Calculated properties

crystal; symmetry; case; theory; atomic volume [Å³ per atom]; measured
BiSbSe2Te; R3m; -; PBE+D3(BJ); 28.9; -
α-Sn; -; -; r2SCAN meta-GGA; 35.3; volume = 34.19 Å³/atom (diffraction)
Cu; -; -; DFT (PBEsol); 11.3; volume = 11.81 Å³/atom (diffraction)
Ta2HfB2C; Cmmm; -; r2SCAN meta-GGA; 11.8; -
WMgO4; C2; -; DFT (PBE); 27.3; WMgO4 (P2/c): volume = 11.00 Å³/atom (diffraction)
NaN3; R-3m; -; DFT (PBEsol); 14.6; -
AlB2-type CaB2; -; -; r2SCAN meta-GGA; 12.2; -
Hg2SiTe4; I-4; -; r2SCAN meta-GGA; 33.0; -
hexagonal close-packed Re; -; at 5 GPa; r2SCAN meta-GGA; 14.5; Re (P63/mmc) at ambient pressure: volume = 14.71 Å³/atom (diffraction)
γ-TiAl; P4/mmm; 1 + 1 superlattice; DFT (PBE); 16.2; -
TcO2F3; P21/c; -; r2SCAN+rVV10; 12.9; -
LiKTe; P4/nmm; -; PET-OMat-S (machine-learned potential); 30.4; volume = 30.12 Å³/atom (diffraction)
BeTaB; P-6m2; -; r2SCAN meta-GGA; 9.9; -
Tl2Pd; Fm-3m; -; r2SCAN meta-GGA; 24.5; Tl2Pd (I4/mcm): volume = 21.58 Å³/atom (diffraction)
zincblende InN; -; -; DFT (PBE); 16.0; InN (P63mc): volume = 15.39 Å³/atom (diffraction)
MgGeO3; R-3c; -; r2SCAN meta-GGA; 10.8; MgGeO3 (C2/c): volume = 10.88 Å³/atom (293 K, diffraction)
Y2Si; R-3m; -; DFT-LDA; 27.5; -
AlLaGe; I4_1md; -; PBE+D3(BJ); 22.9; volume = 23.23 Å³/atom (diffraction)
Ni2LuB2C; I4/mmm; -; DFT (PBEsol); 10.2; -
Pd2VGa; I4/mmm; -; DFT (PBE); 14.8; -
CaLuRhPt; F-43m; -; r2SCAN meta-GGA; 19.4; -
B3 BeSe; -; at 12 GPa; DFT-LDA; 14.7; -
NbCuK2Se4; Fddd; -; r2SCAN meta-GGA; 29.5; -
ordered Ba0.5Sr0.5Mn2As2; P4/mmm; -; r2SCAN meta-GGA; 22.6; -
ThC3; R-3m; -; r2SCAN meta-GGA; 16.9; -
Cs2In2Sb2O7; P-3m1; -; r2SCAN+rVV10; 23.1; -
Pd2RbF5; Imma; -; r2SCAN+rVV10; 15.8; -
Cs2Ti2O5; P-43m; -; r2SCAN+rVV10; 22.6; -
TiZr3N4; P4/mmm; -; DFT (PBEsol); 11.3; -
ordered HgCl0.5I0.5; I4mm; -; rev-vdW-DF2; 32.0; -
Al5MoTi2; P4/mmm; -; DFT (PBEsol); 15.3; -
AgInTeSe; I212121; -; r2SCAN meta-GGA; 31.0; -